Crystal  Space group  Case  Theory  Remark  Result  experimental value
intermetallic ScHfAg  C2/m  -  DFT (r2SCAN)  -  interband ε2 at 3 eV 13; interband ε2 at 5 eV 5.1  -
barium hafnium tin oxide (Ba2HfSnO6)  Fm-3m  -  DFT (r2SCAN)  -  one-dimensional rms displacement of Ba atoms at 298 K 0.076 Å; one-dimensional rms displacement of Hf atoms at 298 K 0.052 Å; one-dimensional rms displacement of Sn atoms at 298 K 0.049 Å; one-dimensional rms displacement of O atoms at 298 K 0.086 Å  -
Gd2GeI2  P-3m1  -  r2SCAN+rVV10  -  energy separation to the next valence band of the same spin 0.00 eV  -
cesium cadmium telluride (Cs2CdTe2)  Ibam  -  r2SCAN+rVV10  -  Cs-projected ⟨ωph⟩ 52 cm⁻¹; Cd-projected ⟨ωph⟩ 96 cm⁻¹; Te-projected ⟨ωph⟩ 81 cm⁻¹  -
calcium scandium rhodium arsenide (Ca2ScRh4As3)  P-4m2  (100) surface plane, outermost layer CaScRh2As, subsurface CaRh2As2  DFT (r2SCAN)  -  work function φ 3.40 eV  -
ilmenite NaBiO3  R-3  -  DFT (r2SCAN)  -  mean on-site interatomic force constant (IFC) for Na 49 N/m; mean on-site interatomic force constant (IFC) for Bi 454 N/m; mean on-site interatomic force constant (IFC) for O 173 N/m  -
intermetallic VWMo6  P4/mmm  -  DFT (r2SCAN)  -  G 125 GPa; elastic modulus 325 GPa; Poisson's ratio 0.30; calculated density 10.9 g cm⁻³; inverse volume compressibility 270 GPa; elastic anisotropy index Aᵁ 0.25  -
IrTe2  C2/m  -  DFT (r2SCAN)  metallic, and in good metals electrons carry most of the heat  κel at room temperature from the Wiedemann–Franz relation 24 W/(m·K); ratio of bulk modulus to shear modulus 1.80; longitudinal elastic wave velocity (vl) 4.04 km/s; shear sound velocity 2.28 km/s; mean sound velocity vm 2.54 km/s; Debye temperature (ΘD) 261 K; glass limit of κ_lat 0.57 W/(m·K)  Debye temperature 240 K (polycrystal, calorimetric, low-temperature specific heat)
monoclinic HfO2  P21/c  interstitial Cu  hybrid DFT (HSE06)  -  ZPL energy for electron capture by the +2 charge state 3.32 eV; lattice relaxation energy for electron capture by the +2 charge state 1.51 eV; peak photon energy emitted if electron capture by the +2 charge state is radiative 1.81 eV; PL band width W(300 K) for electron capture by the +2 state 0.79 eV  -
La3NS3  Pnma  electrons  r2SCAN with spin–orbit coupling  -  largest ratio of power factor to scattering time at room temperature 3.4 ×10¹⁰ W/(m K² s); largest ratio of power factor to scattering time at 600 K 9.3 ×10¹⁰ W/(m K² s); largest ratio of power factor to scattering time at 900 K 15 ×10¹⁰ W/(m K² s)  -
Zn4InGaO7  P63/mmc  at 300 K  DFT (r2SCAN)  -  κ_lat (a axis) 28 W/(m·K); lattice thermal conductivity along the b axis 28 W/(m·K); lattice part of the thermal conductivity along c 15 W/(m·K)  -
strontium platinum oxide (SrPtO3)  Pnma  -  DFT (r2SCAN)  -  average electron effective mass 2.00 m₀  -
monoclinic ZrO2  P21/c  La on Zr's site next to N on O's site  PBE0  -  (+3/+1) transition level above the valence band 2.00 eV; (+1/0) donor level above the valence band 2.43 eV; (0/−2) transition level above the valence band 2.67 eV  -
geikielite (MgTiO3)  R-3  point defect Li_Mg, growth conditions giving the lowest defect formation energy  r2SCAN with HSE06 band edges  -  charge-state 0 formation energy (EF at the VB maximum) 2.02 eV; charge-state -1 formation energy (EF at the VB maximum) 3.00 eV  -
intermetallic Y2AgCu4Ga3  P-4m2  neutral point defect V_Y, 30-atom supercell  DFT (r2SCAN)  -  density of states within about 0.4 eV of the Fermi energy 0.486 states/eV per atom  -
ordered MgSe0.2S0.8  I4/mmm  -  DFT (r2SCAN)  -  electron effective mass for density of states calculations 0.72 m₀; conduction band effective density of states Nc at room temperature 1.5e+19 cm^-3; splitting between the lowest and second-lowest conduction bands 0.19 eV; effective mass of holes 1.0 m₀; hole DOS effective mass 3.1 m₀; effective valence band density of states (300 K) 1.4e+20 cm^-3  -
intermetallic Ir2CrGa  I4/mmm  -  DFT (r2SCAN)  metallic, and in good metals electrons carry most of the heat  ratio of bulk modulus to shear modulus 2.01; longitudinal elastic wave velocity (vl) 5.25 km/s; shear sound velocity 2.87 km/s; mean sound velocity vm 3.20 km/s; Debye temperature (ΘD) 398 K; glass limit of κ_lat 1.1 W/(m·K)  -
SrZrN2  R-3m  -  DFT (r2SCAN)  -  frequency of the most intense Raman mode 598 cm⁻¹; percent of the area under the Raman spectrum due to the strongest band 62; Raman scattering efficiency of the most intense mode 830 ×10⁻⁹ per cm per sr; total Raman scattering efficiency 1300 ×10⁻⁹ per cm per sr; mean optical dielectric constant 9.07  -
trigonal SiO2 (01-11)/cubic GeTe (110) interface  -  -  r2SCAN+rVV10  -  minimum distance across the interface d_min 1.85 Å  -
intermetallic Ti5PdIn4  P4/mmm  -  DFT (r2SCAN)  -  calculated density 7.29 g cm⁻³  -
Dion–Jacobson perovskite RbSr2Nb3O10  -  mobile electrons  r2SCAN with spin–orbit coupling  -  absolute Seebeck coefficient S(T = 900 K) at doping level N = 1e+18 cm⁻³ -530 μV K⁻¹; absolute Seebeck coefficient S(T = 900 K) at doping level N = 1e+19 cm⁻³ -332 μV K⁻¹; absolute Seebeck coefficient S(T = 900 K) at doping level N = 1e+20 cm⁻³ -139 μV K⁻¹  -
neptunium nickel germanide (NpNi2Ge2)  I4/mmm  -  PBEsol+SOC  not the ground state  calculated VBM–CBM gap 0.00 eV  -
MAX-phase Ti2AlN (0001)/hexagonal Si3N4 (10-10) interface  -  -  r2SCAN+rVV10  this method failed a lab check: work of separation  separation work 4.06 J/m²  -
ordered Y2Se0.5Te2.5  C2/m  (010) biaxial strain, ε = +1.2%  DFT-PBEsol  -  density of states within about 0.2 eV of the Fermi energy 0.170 states/eV per atom; energy relative to the unstrained structure 1.858 meV/atom; mean in-plane stress (negative in compression) 0.783 GPa  -
Hf2ON2  P1  -  DFT (r2SCAN)  -  non-SOC r2SCAN band gap 2.67 eV  -
Ba2CuO3  Immm  -  PET-OMAD-S (machine-learned potential)  -  cell volume per atom 16.7 Å^3/atom  -
Zn3TeS2  Cc  absolute temperature 300 K  DFT (r2SCAN)  -  κ_lat (a axis) 14 W/(m·K); lattice thermal conductivity along the b axis 13 W/(m·K); lattice part of the thermal conductivity along c 14 W/(m·K)  -
SnGeO3  R-3  -  DFT (r2SCAN)  -  electron Fröhlich coupling constant 3.20; Eb (electron polaron) 126 meV; electron effective mass including polaronic renormalisation 1.3 m₀; Frohlich coupling strength for holes 4.65; binding energy of the hole polaron 187 meV; polaron mass for holes 4.3 m₀  -
strontium europium rhodium oxide (Sr3EuRhO6)  R-3c  absolute temperature 300 K  DFT (r2SCAN)  -  phonon thermal conductivity (κph) 4.4 W/(m·K); isotopically pure κph 4.4 W/(m·K); lattice thermal conductivity at a crystallite size of 100 nm 3.2 W/(m·K); lattice thermal diffusivity 1.8 mm²/s; isochoric heat capacity Cv 2.43 MJ/(m³ K); anharmonic phonon linewidth as a percentage of phonon frequency (weighted by heat capacity) 1.9  -
ZrCuSiAs-type LaMnAsO(102) slab  -  outermost layer MnO, subsurface As  DFT (r2SCAN)  -  surface formation energy 0.81 J/m²  -
C4H7N5O2  P21/c  -  r2SCAN+rVV10 shifted to the HSE06 gap  -  lowest photon energy with direct absorption coefficient α_dir ≥ 1 μm⁻¹ 5.03 eV; calculated absorption onset relative to the band gap 0.01 eV; lowest photon energy with direct absorption coefficient α_dir ≥ 10 μm⁻¹ 5.04 eV; direct absorption coefficient at 589 nm 0.00 per μm; photovoltaic efficiency limit of a 0.5 μm film from direct optical transitions 0.0 %  -
calcium platinum aluminum silicide (Ca2Pt4Al3Si)  P-4m2  -  DFT (r2SCAN)  -  Drude plasma frequency 3.88 eV; root-mean-square Fermi velocity 4.95 ×10⁵ m/s; ρ·λ 17.0 ×10⁻¹⁶ Ω m²; smallest intraband plasma frequency 2.83 eV; Drude plasma energy (maximum over directions) 4.31 eV; product of bulk resistivity and mean free path (ρ0λ) along the optimal axis 13.8 ×10⁻¹⁶ Ω m²  -